First-principles data

## KCo20As6 (P-3m1)
r²SCAN results
highest magnetic moment on any atom: 1.90 μB
saturation magnetization: 1.12 T
absolute DOS spin polarization at EF: 65 %
energy gain of the FM state over the most stable alternative spin configuration: 81 meV per magnetic atom

## Li2Mn3P9O28 (P-1)
r²SCAN+U results
highest magnetic moment on any atom: 3.32 μB
saturation magnetization: 0.00 T
energy gain of the FM state over the most stable alternative spin configuration: -2 meV per magnetic atom

## Mo2Co3Si (P63/mmc)
r²SCAN+rVV10 results
remark: the magnetic order is undecided
highest magnetic moment on any atom: 0.16 μB
saturation magnetization: 0.08 T
absolute DOS spin polarization at EF: 18 %
energy gain of the FM state over the most stable alternative spin configuration: 1 meV per magnetic atom

## Al4TaV3B2O16 (P2/m)
HSE06 results
remark: the magnetic order is undecided
highest magnetic moment on any atom: 1.56 μB
saturation magnetization: 0.00 T
energy gain of the FM state over the most stable alternative spin configuration: -1 meV per magnetic atom

## TaVMnCo2NiSb3 (Cm)
r²SCAN results
highest magnetic moment on any atom: 4.05 μB
saturation magnetization: 0.46 T
absolute DOS spin polarization at EF: 100 %
energy gain of the FM state over the most stable alternative spin configuration: 32 meV per magnetic atom

## VMo3S8 (P-6m2)
r²SCAN results
remark: the magnetic order is undecided
highest magnetic moment on any atom: 0.92 μB
saturation magnetization: 0.05 T
absolute DOS spin polarization at EF: 54 %
energy gain of the FM state over the most stable alternative spin configuration: 0.0 meV per magnetic atom

## BaSc2Sn3 (C2/m)
r²SCAN results
remark: the magnetic order is undecided
highest magnetic moment on any atom: 0.20 μB
saturation magnetization: 0.00 T
absolute DOS spin polarization at EF: 0.00 %
energy gain of the FM state over the most stable alternative spin configuration: -1 meV per magnetic atom

## Ca4Ni3Cr(P2O7)4 (P1)
r²SCAN+U results
remark: the magnetic order is undecided
highest magnetic moment on any atom: 3.17 μB
saturation magnetization: 0.05 T
energy gain of the FM state over the most stable alternative spin configuration: -2.3 meV per magnetic atom

## alluaudite Na2MnFe2(PO4)3
r²SCAN+U results
highest magnetic moment on any atom: 4.30 μB
saturation magnetization: 0.00 T
energy gain of the FM state over the most stable alternative spin configuration: -6 meV per magnetic atom

## V4Mn5Co (C2/m)
r²SCAN results
highest magnetic moment on any atom: 2.78 μB
saturation magnetization: 0.44 T
absolute DOS spin polarization at EF: 31 %

## Mn3Co12Ir17B (P3m1)
r²SCAN results
remark: the magnetic order is undecided
highest magnetic moment on any atom: 3.84 μB
saturation magnetization: 0.00 T
absolute DOS spin polarization at EF: 0.00 %
energy gain of the FM state over the most stable alternative spin configuration: -43 meV per magnetic atom

## MnTi3N4 (Pm-3m)
PBEsol results
highest magnetic moment on any atom: 2.66 μB
saturation magnetization: 0.46 T
absolute DOS spin polarization at EF: 14 %
energy gain of the FM state over the most stable alternative spin configuration: 41 meV per magnetic atom

## Zr2Nb3Fe7 (P-3m1)
PBEsol results
highest magnetic moment on any atom: 1.72 μB
saturation magnetization: 0.00 T
absolute DOS spin polarization at EF: 0.00 %
energy gain of the FM state over the most stable alternative spin configuration: -14 meV per magnetic atom

## MnNiAl2 (P4/mmm)
r²SCAN results
highest magnetic moment on any atom: 3.00 μB
saturation magnetization: 0.65 T
absolute DOS spin polarization at EF: 7 %
energy gain of the FM state over the most stable alternative spin configuration: 11.8 meV per magnetic atom
expt.: Ni0.5Mn0.5Al (alloy, Pm-3m): saturation moment per atom = 0.385 μB (4 K, vibrating sample magnetometry)

## Zr4Co2In4Sn (P2/m)
r²SCAN results
highest magnetic moment on any atom: 1.24 μB
saturation magnetization: 0.00 T
absolute DOS spin polarization at EF: 0.00 %
energy gain of the FM state over the most stable alternative spin configuration: -57 meV per magnetic atom

## Er3NiGaS7 (P63)
r²SCAN+rVV10 results
remark: 4f moments left out
highest magnetic moment on any atom: 1.35 μB
saturation magnetization: 0.00 T
energy gain of the FM state over the most stable alternative spin configuration: -36 meV per magnetic atom